{"formula": "triclinic C5H5N3O", "sg": "P-1, triclinic", "case": "external pressure of 6 GPa", "xc": "HSE06+D3(BJ)", "computed energy band gap [eV]": 3.2}
{"formula": "monoclinic Sb2OS2", "sg": "C2/m, monoclinic", "xc": "HSE06", "computed energy band gap [eV]": 1.9}
{"formula": "orthorhombic BaAl4O7", "sg": "Pnma, orthorhombic", "xc": "HSE06", "computed energy band gap [eV]": 6.0}
{"formula": "LuOsH5", "sg": "Cmcm", "xc": "HSE06", "computed energy band gap [eV]": 2.6}
{"formula": "β-As2Te3", "sg": "R-3m, rhombohedral", "lab value": "As2Te3 (amorphous): optical gap 0.83 eV (298 K, from (αħω)^1/2 extrapolation)", "xc": "HSE06", "computed energy band gap [eV]": 0.6}
{"formula": "MnGe", "sg": "P213", "case": "-1.5% uniaxial strain along [001]", "lab value": "unstrained MnGe (P213): band gap 0 eV (a metal, no gap)", "xc": "HSE06", "computed energy band gap [eV]": 0.0}
{"formula": "monoclinic NaMgMnCl6", "sg": "C2/c, monoclinic", "xc": "HSE06", "computed energy band gap [eV]": 1.8}
{"formula": "Ca2AlBiO6", "sg": "I4/m", "xc": "r2SCAN0", "computed energy band gap [eV]": 4.2}